At the r2SCAN+U level, Sr$_6$Co$_3$RuO$_{12}$ (#155) shows a computed band gap of 0.69 eV.
At the HSE06 level, ordered Ba$_{0.5}$Sr$_{0.5}$Cd$_2$O$_3$ (#12) shows a computed band gap of 2.20 eV.
According to r2SCAN, Ti$_2$IrAu (#123) has a computed band gap of 0.00 eV.
According to r2SCAN, K$_2$TaAlO$_6$ (#225) (-1.5% uniaxial strain parallel to [001]) has a computed band gap of 0.00 eV.
In the lab, unstrained ZnAl2Se4 (I-4) shows a band gap of 3.52 eV (13 K, optical energy gap). According to vdW-DF-C09, ZnAl2Se4 (R-3m) (+1% biaxial strain in the (0001) plane) has a computed band gap of 1.02 eV.
According to HSE06 with spin-orbit coupling, KCu$_2$TaSe$_4$ (#40) has a computed band gap of 2.47 eV.
According to HSE06, DyTa$_7$O$_{19}$ (#188) (remark: 4f levels left out) has a computed band gap of 4.84 eV.
According to HSE06, Cs2HgSnSe2S2 (C2/c) has a computed band gap of 1.77 eV.
According to HSE06, C7H6N6O2 (P-1) has a computed band gap of 3.03 eV.
According to PBEsol, a slab cut parallel to the (11$\bar{2}$0) plane of CdInSbSe (thickness t ≈ 9 Å (ordered-cell indices), As substitution at the outermost Sb sites) has a computed band gap of 1.03 eV.
At the HSE06 level, Ag$_6$InSb (#187) shows a computed band gap of 0.00 eV.
At the LDA+SOC level, Ta$_2$NbPt (#225) shows a computed band gap of 0.00 eV.
According to HSE06, ordered NaIn$_{0.5}$Al$_{0.5}$Te$_2$ (#121) has a computed band gap of 1.72 eV.
At the PBEsol level, ordered Mg$_{0.5}$Cd$_{0.5}$Se (#115) (ε$_{biax}$ = -3.6% in the (001) plane) shows a computed band gap of 1.36 eV.
According to HISS, La$_4$YSn$_3$ (101) (#140) (t$_{film}$ = 13.9 Å) has a computed band gap of 0.00 eV.
In experiments on MgTe (F-43m), the band gap is 3.6 eV. At the HSE06 level, rocksalt MgTe shows a computed band gap of 1.08 eV.
At the WC level, Al$_2$HfN (#71) shows a computed band gap of 0.00 eV.
At the r2SCAN+rVV10 level, Tl$_2$HgNpCl$_6$ (#146) shows a computed band gap of 1.70 eV.
According to r2SCAN+rVV10, CsLuMgSe$_3$ (#63) has a computed band gap of 2.84 eV.
According to HSE06, TlTa(PO$_4$)$_2$ (#164) has a computed band gap of 4.54 eV.
At the optB88-vdW level, Ba$_2$HgSOBr$_2$ (#8) shows a computed band gap of 2.68 eV.
At the HSE06 level, LiGaTeS (#9) shows a computed band gap of 3.04 eV.
At the HSE06 level, LiErP4O12 (C2/c) (remark: 4f levels left out) shows a computed band gap of 8.09 eV.
According to HSE06, KAg3HfS4 (P-43m) has a computed band gap of 2.42 eV.